We ran r2SCAN on pyrite-type palladium pernitride and found that its a is 5.017 Å.

We ran r2SCAN on orthorhombic ordered Ga<sub>0.8</sub>Al<sub>0.2</sub>Sb (Imm2, orthorhombic) and found that its a is 4.355 Å, its b-axis lattice constant is 21.71 Å, its c is 6.127 Å, its D<sub>calc</sub> is 5.243 g/cc, its average distance from each atom to its closest neighbor is 2.656 Å and its minimum first-shell distance around Sb is 2.655 Å.

When alpha-BeCl2 (Ibam) is calculated with HSE06, the a is 6.051 Å, the b-axis lattice constant is 11.169 Å and the c is 5.227 Å. When it is measured, a = 5.285, b = 9.807, c = 5.227 Å (diffraction, on the paper's own axes).

We ran revPBE on monoclinic K<sub>2</sub>CuGa<sub>3</sub>Se<sub>6</sub> (C2/c, monoclinic) and found that its a is 11.328 Å, its b-axis lattice constant is 11.365 Å, its c is 21.507 Å and its β angle is 97.65 deg.

We ran HSE06 on monoclinic Ba<sub>2</sub>PdPH (P2<sub>1</sub>/m, monoclinic) and found that its a is 6.913 Å, its b-axis lattice constant is 4.460 Å, its c is 8.721 Å, its D<sub>calc</sub> is 5.366 g/cc, its average distance from each atom to its closest neighbor is 2.386 Å and its conventional unit cell angle β is 108.1 deg.

We ran r2SCAN on rhombohedral Sr<sub>2</sub>CaAl<sub>9</sub> (R-3m, rhombohedral) and found that its a is 5.749 Å and its c is 27.04 Å.

We ran HSE06 on rhombohedral LuAlB<sub>2</sub>O<sub>6</sub> (R-3, rhombohedral) (+1.6% biaxial strain in the (0001) plane) and found that its a is 4.751 Å, its c is 14.90 Å, its D<sub>calc</sub> is 5.463 g/cc, its average distance from each atom to its closest neighbor is 1.526 Å, its minimum first-shell distance around B is 1.381 Å and its longest B–X distance (X = first-shell neighbor) is 1.381 Å.

When W2MoSe6 (P-6m2) is calculated with r2SCAN+D3(BJ), the a is 3.300 Å, the c is 20.16 Å, the D<sub>calc</sub> is 8.189 g/cc, the average distance from each atom to its closest neighbor is 2.529 Å, the minimum first-shell distance around Mo is 2.526 Å and the longest Mo–X distance (X = first-shell neighbor) is 2.526 Å.

When a cadmium dopant on a silver site in tetragonal Y<sub>2</sub>RuAgC (P4/mmm, tetragonal) (1 in 6) is calculated with r2SCAN, the a is 4.992 Å, the c is 3.881 Å, the average distance from the dopant site to its 22 nearest neighbors is 3.620 Å and the change in cell volume per atom is 0.338 %.

We ran r2SCAN on a germanium dopant on an arsenic site in rhombohedral BaTa<sub>2</sub>As<sub>2</sub>O<sub>11</sub> (R-3m, rhombohedral) (25% Ge) and found that its a is 5.477 Å, its c is 28.84 Å and its change in cell volume per atom is 0.387 %.

When orthorhombic VCoGe (Pnma, orthorhombic) is calculated with r2SCAN, the a is 6.022 Å, the b-axis lattice constant is 3.633 Å, the c is 6.902 Å, the D<sub>calc</sub> is 8.029 g/cc, the average distance from each atom to its closest neighbor is 2.375 Å and the minimum first-shell distance around Ge is 2.295 Å.

When orthorhombic Nb<sub>3</sub>FeCu (Fmmm, orthorhombic) is calculated with r2SCAN, the a is 5.269 Å, the b-axis lattice constant is 8.504 Å, the c is 14.20 Å, the D<sub>calc</sub> is 8.314 g/cc, the average distance from each atom to its closest neighbor is 2.455 Å and the minimum first-shell distance around Nb is 2.477 Å.

When ZnSiPAs (I212121) is calculated with HSE06, the a is 5.491 Å, the b-axis lattice constant is 5.536 Å, the c is 10.70 Å, the D<sub>calc</sub> is 4.070 g/cc and the average distance from each atom to its closest neighbor is 2.321 Å.

When monoclinic Cu<sub>4</sub>Al<sub>2</sub>InBS<sub>8</sub> (C2, monoclinic) (+1% biaxial strain in the (001) plane) is calculated with r2SCAN, the a is 7.496 Å, the b-axis lattice constant is 10.45 Å, the c is 7.395 Å, the D<sub>calc</sub> is 3.960 g/cc, the average distance from each atom to its closest neighbor is 2.190 Å and the minimum first-shell distance around Cu is 2.276 Å.

When rhombohedral CsTlCl<sub>2</sub> (R3m, rhombohedral) is calculated with PBEsol, the a is 4.573 Å and the c is 23.73 Å.

We ran r2SCAN on chalcopyrite zinc silicon nitride and found that its a is 4.444 Å, its c is 8.300 Å, its D<sub>calc</sub> is 4.923 g/cc, its average distance from each atom to its closest neighbor is 1.820 Å, its minimum first-shell distance around Si is 1.746 Å and its longest Si–X distance (X = first-shell neighbor) is 1.746 Å.

We ran r2SCAN on tetragonal ZrScTi<sub>2</sub>Ni<sub>8</sub>Al<sub>4</sub> (I4/mmm, tetragonal) and found that its a is 5.925 Å, its c is 12.01 Å, its D<sub>calc</sub> is 6.376 g/cc and its average distance from each atom to its closest neighbor is 2.546 Å.

When trigonal CuZnO<sub>2</sub> (P3m1, trigonal) (+1% uniaxial strain along [1-100]) is calculated with r2SCAN, the a is 3.212 Å, the c is 5.243 Å, the D<sub>calc</sub> is 5.747 g/cc, the average distance from each atom to its closest neighbor is 1.943 Å, the minimum first-shell distance around Zn is 1.949 Å and the longest Zn–X distance (X = first-shell neighbor) is 2.006 Å.

When Rb2TeO2F4 (I4/m) (-0.8% uniaxial strain along [001]) is calculated with r2SCAN, the a is 5.937 Å, the c is 9.724 Å, the D<sub>calc</sub> is 3.939 g/cc, the average distance from each atom to its closest neighbor is 2.129 Å, the minimum first-shell distance around O is 1.806 Å and the longest O–X distance (X = first-shell neighbor) is 1.806 Å.

When tetragonal La<sub>2</sub>NiAl<sub>4</sub>Ge<sub>2</sub> (I4/mmm, tetragonal) is calculated with r2SCAN, the a is 4.264 Å and the c is 19.97 Å.

When defect chalcopyrite cadmium indium telluride is calculated with revPBE, the a is 6.524 Å and the c is 12.865 Å. As measured, it has a = 6.205, c = 12.41 Å (defect chalcopyrite, 298 K).

We ran HSE06 on tetragonal ordered Mg<sub>0.2</sub>Cd<sub>0.4</sub>Hg<sub>0.4</sub>Se (I-4m2, tetragonal) (+0.8% biaxial strain in the (001) plane) and found that its a is 4.369 Å, its c is 30.18 Å, its D<sub>calc</sub> is 6.027 g/cc, its average distance from each atom to its closest neighbor is 2.646 Å, its minimum first-shell distance around Cd is 2.665 Å and its longest Cd–X distance (X = first-shell neighbor) is 2.668 Å.

When trigonal SrCa<sub>2</sub>N<sub>2</sub> (P-3m1, trigonal) is calculated with r2SCAN, the a is 3.973 Å and the c is 6.747 Å.

When orthorhombic Sc<sub>2</sub>NiZn (Cmmm, orthorhombic) is calculated with r2SCAN, the a is 4.542 Å, the b-axis lattice constant is 4.543 Å, the c is 6.596 Å, the D<sub>calc</sub> is 5.221 g/cc, the average distance from each atom to its closest neighbor is 2.774 Å and the mean nearest-neighbour (NN) distance of nickel for a coordination number of 8 is 2.739 Å.